DFT results

La6AlInN2 (Fm-3m); DFT-PBE; computed energy gap 0.00 eV
ScZnRbF6 (P4/nmm); DFT-r2SCAN; ρ_calc 3.79 g/cc; decomposition energy (negative if stable) 32 meV/atom; E_coh per atom 4.72 eV/atom
NpO5C (Imm2); r²SCAN+rVV10; maximum atomic magnetic moment μ_max 0.77 μ_B; μ0M 0.00 T; ferromagnetic stabilization energy relative to the lowest competing magnetic order -2 meV per magnetic atom
GaTh2As (R-3m); DFT-r2SCAN; magnetic moment per atom 0.00 μB/atom
TaNb (Pm-3m), on the lattice of TaMo; DFT-PBEsol; electron-phonon mass enhancement parameter λ 1.002; 300 K electron mean free path 3.856 nm; vs measured: unstrained TaNb (alloy, Im-3m): electron–phonon coupling constant = 0.78 (by McMillan's formula, from measured Tc and Debye temperature)
Ba2AgNbO6 (Fm-3m); DFT-r2SCAN; magnetic moment per atom 0.00 μB/atom
Ag2Sr4C6Se5 (P-1); r²SCAN+rVV10; G-modulus 31 GPa; modulus of elasticity in tension 81 GPa
ordered LiCd0.75Zn0.25P (Pmn21); DFT-HSE06; computed min. direct gap 1.30 eV
MgTl2SiSe4 (C2/c); r²SCAN+rVV10; computed energy gap 1.76 eV
anti-CdI2-type Ta2C; DFT-r2SCAN; ρph(300 K) in the ab plane 15.25 μΩ cm; phonon resistivity ρph parallel to c at T = 300 K 12.04 μΩ cm; electron-phonon mass enhancement parameter λ 0.196; 300 K electron mean free path 17.71 nm; vs measured: resistivity = 49 μΩ cm (293 K)
B2AsSb (P-4m2), +2.4% biaxial strain in the (001) plane; LAK; lowest zone-centre optic mode frequency (negative when imaginary) 168.3 cm^-1
ordered Ta0.5Nb0.5C(11-20) slab (P-6m2), 9.0 Å film; DFT-r2SCAN; work function 3.92 eV
Sb2S3 (P-3m1), ultrathin sheet, 1 layer; PBE+D3(BJ); cleavage energy Ecl 0.32 J/m^2
antifluorite Mg2Sn (Fm-3m), (111) surface, 7.8 Å film; PBE+D3(BJ) (remark: doubtful: the cell isn't fully relaxed); E_vac − E_CBM 3.19 eV
CdGeN2 (Pna21); r²SCANh; formation energy per atom -0.11 eV/atom
Al2YSi2 (P-3m1); DFT-r2SCAN; V/N 20.0 A^3/atom; vs measured: volume = 20.06 Å³/atom (diffraction)
Be3Ni5Si4 (R-3m); DFT-r2SCAN; V/N 10.8 A^3/atom
ordered ZnS0.5Se0.5 (P3m1); rSCAN; computed minimum direct energy gap 2.136 eV
GaSc2N3 (Immm); DFT-PBEsol; incompressibility 213 GPa
AlLuO3 (Cmcm); DFT-PBE; ρ_calc 8.21 g/cc; decomposition energy (negative if stable) 117 meV/atom; E_coh per atom 6.56 eV/atom; vs measured: AlLuO3 (perovskite, Pnma): density = 8.34 g/cm³ (single crystal)
rhombohedral PbCsF3; r²SCAN+rVV10 (remark: without LO-TO splitting); highest optical phonon frequency at Γ 417 cm^-1
HfO2: monoclinic HfO2 with 3 O added, in charge state −2, structure e5166b; PBEsol; E − E_start -0.11 eV
Cr2SeSCl2 (Pmm2); r²SCAN+rVV10; V/N 20.6 A^3/atom
EuGeTaO6 (P312); DFT-r2SCAN; maximum atomic magnetic moment μ_max 5.98 μ_B; μ0M 0.62 T; ferromagnetic stabilization energy relative to the lowest competing magnetic order 1 meV per magnetic atom
Rh3Cu (Pm-3m); DFT-PBEsol; V/N 13.1 A^3/atom
CoNaGeO4 (P-6); DFT-r2SCAN; V/N 9.3 A^3/atom
WRb2O4 (Fddd); G0W0 from r²SCAN, before the exciton; computed fundamental gap from G0W0 without electron–hole interaction 7.17 eV
M-type LuTaO4 (C2/c); AM05; computed energy gap 3.89 eV
LiLa2RuO6 (R-3), double counting: following, kelvin: 600; PBEsol+DMFT at 600 K, paramagnetic; paramagnetic DFT+DMFT gap 1.2 eV; largest screened local moment along one axis from paramagnetic DMFT 2.3 μ_B; maximum root-mean-square z component of the instantaneous local moment in DMFT 2.64 μ_B
AlInTe3 (Cm); DFT-r2SCAN; G-modulus 9 GPa; modulus of elasticity in tension 22 GPa
CoO2 (P42/mnm); a Pourbaix diagram (r²SCAN, with tabulated energies of ions and oxides); max. ΔG_pbx (pH 2, 0.9 to 1.5 V) 0.56 eV/atom
CuAgS (Cmcm); DFT-HSE06; formation energy per atom -0.23 eV/atom